DFT results

Task: estimate the r2SCAN, of the electrons alone, at long wavelengths result for FeOCl-type TiNBr.
Answer: index of refraction 2.719 and n_max − n_min 1.076

Task: estimate the PBE result for ScBe12 in #139.
Answer: formation energy per atom -0.12 eV/atom

Q: What does r2SCAN give for Sr6YCu3 in #164?
A: The volume per atom is 39.8 Å³/atom.

Q: What does r2SCAN give for potarite (PdHg)?
A: The solar absorptance of a flat surface is 37 %, the plasmonic quality factor −ε1/ε2 at 633 nm is 0.19, the R at 633 nm is 51 % and the daylight transmittance at a film thickness of 10 nm is 32 %.

Task: estimate the r2SCAN+rVV10 result for Li6Si2O7 in P-421m.
Answer: volume per atom 10.3 Å³/atom
Measurements on it find a volume of 9.68 Å³/atom (diffraction).

Task: estimate the r2SCAN result for HfWC in #156.
Answer: θD from the mean sound velocity 406.7 K

Q: What does r2SCAN give for SnSe in #194?
A: The softest optical mode frequency at q = 0 (negative if unstable) is -85.94 1/cm.

Task: estimate the r2SCAN result for Rb2Mo2O7 in #15.
Answer: stabilization energy due to electron self-trapping 0.73 eV, energy of the self-trapped electron level below the conduction band edge 1.87 eV and E_CBM − E_level for an electron self-trapped on molybdenum 1.87 eV

Task: estimate the PBEsol result for SiO2: α-quartz with 1 Ge and 3 O added, and 1 Si removed, structure af07ec.
Answer: energy change from the start -0.58 eV

Q: What does PBEsol give for wurtzite CdSe in #186 (at 3 GPa)?
A: The theoretical band gap Eg is 0.64 eV.
Experimentally, CdSe (hexagonal, P63mc) at ambient pressure has a band gap of 1.7 eV.

Task: estimate the PBEsol result for löllingite-type RuAs2 (at 6 GPa).
Answer: lattice parameter a 5.389 Å, b 6.119 Å, c 2.925 Å, mass density 8.638 g/cm3, average nearest-neighbor distance 2.411 Å and distance from arsenic to the closest atom in its first coordination shell 2.411 Å
When RuAs2 (Pnnm) is measured, a = 5.41, b = 6.17 Å (on the paper's own axes). When RuAs2 (loellingite, Pnnm) at ambient pressure is measured, the density is 8.364 g/cm³ (298 K).

Task: estimate the r2SCAN+rVV10 result for GaSeBr in Pnma.
Answer: theoretical band gap Eg 2.54 eV

Q: What does AMSET in r2SCAN with spin-orbit coupling give for Ba2ZnWO6 in #225 (temperature: 300, carriers: holes, doping: 19)?
A: The AMSET-predicted Seebeck coefficient α at nh = 10¹⁹ cm⁻³ and T = 300 K is 472 uV/K.

Q: What does r2SCAN give for ZnPtO3 in #148?
A: The static dielectric constant ε0 in the Fröhlich polaron model is 12.9.

Q: What does HSE06 give for rhombohedral BiAlO3 in R3c?
A: The electronic part of the relative permittivity (εel) is 5.10, the wavenumber of the lowest optical phonon at the Γ point is 70 1/cm and the wavenumber of the highest vibrational mode at the Brillouin zone center with TO–LO splitting is 755 1/cm.

Q: What does LDA give for alpha-Ti in P63/mmc (remark: doubtful)?
A: The average DOS within approximately ±0.2 eV of the Fermi level is 1.136 states/eV per atom.

Task: estimate the r2SCAN result for LiLaSb in #139.
Answer: net spin moment 0.26 μB per atom

Task: estimate the r2SCAN result for NaPdGe in #129.
Answer: volume per atom 20.8 Å³/atom

Q: What does rev-vdW-DF2 give for Ge2STe in #160 (+1.5% biaxial strain in the (0001) plane, other dimensions held)?
A: The CBM effective mass is 0.33 m_0.

Task: estimate the r2SCAN+rVV10 result for TmAgTe2 in P3m1 (remark: 4f moments left out).
Answer: net spin moment 0.00 μB per atom

Task: estimate the r2SCAN result for CuFeS2 in #42.
Answer: formation energy per atom -0.46 eV/atom
As measured, CuFeS2 (chalcopyrite, I-42d) has a formation enthalpy of -186 kJ/mol (298 K).

Q: What does r2SCAN give for CaAl2O4 in P63 (remark: without LO-TO splitting)?
A: The highest Γ-point phonon frequency is 895 1/cm.

Q: What does the Bethe-Salpeter equation (on r2SCAN's bands, from G0W0's gap) give for P2TeO7 in P-1 (gap: G0W0)?
A: The theoretical E_opt (lowest bright exciton, QP gap from G0W0) is 5.81 eV.

Q: What does r2SCAN give for LuMgPt in #189?
A: The mass density is 10.79 g/cm3, the energy above the convex hull of competing phases is 12 meV/atom, the cohesive energy (E_coh) is 4.92 eV/atom and the total DOS at the Fermi energy is 0.64 per eV per atom.